Computed values

Calculations on Ca2O3H2 (P-3m1) with HSE06 hybrid DFT yield a computed minimum direct energy gap of 5.66 eV and a bandgap calculated with spin–orbit coupling (SOC) of 5.65 eV.
With HSE06 hybrid DFT, we obtain for Hf3N4 (trihafnium tetranitride) (Pnma) a computed minimum direct energy gap of 1.93 eV, a bandgap calculated with spin–orbit coupling (SOC) of 1.92 eV and a computed SOC-corrected minimum direct gap of 1.92 eV. In the lab, Hf3N4 (I-43d) shows a band gap of 1.8 eV (at an unstated temperature, by x-ray absorption and emission). In the lab, Hf3N4 (cubic (c-Hf3N4), I-43d) shows a band gap of 1.8 eV.
Calculations on β-Zn2V2O7 (C2/m) with r2SCAN meta-GGA yield a computed minimum direct energy gap of 2.61 eV.
With HSE06 hybrid DFT, we obtain for InSeI (indium selenide iodide) (P3m1) a computed minimum direct energy gap of 2.42 eV, a bandgap calculated with spin–orbit coupling (SOC) of 1.94 eV and a computed SOC-corrected minimum direct gap of 2.21 eV.
With DFT-LDA, we obtain for barium gadolinium niobate double perovskite (I4/m) a computed minimum direct energy gap of 2.81 eV.
With r2SCAN meta-GGA, we obtain for SnK2F8 (C2/m) a computed minimum direct energy gap of 4.02 eV and a bandgap calculated with spin–orbit coupling (SOC) of 4.02 eV.
Calculations on HfFeCl6 (C2/c) with HSE06 hybrid DFT yield a computed minimum direct energy gap of 3.62 eV and a bandgap calculated with spin–orbit coupling (SOC) of 3.59 eV.
With r2SCAN meta-GGA, we obtain for NaYbC2O6 (Pmc2_1) a computed minimum direct energy gap of 0.45 eV and a bandgap calculated with spin–orbit coupling (SOC) of 0.40 eV.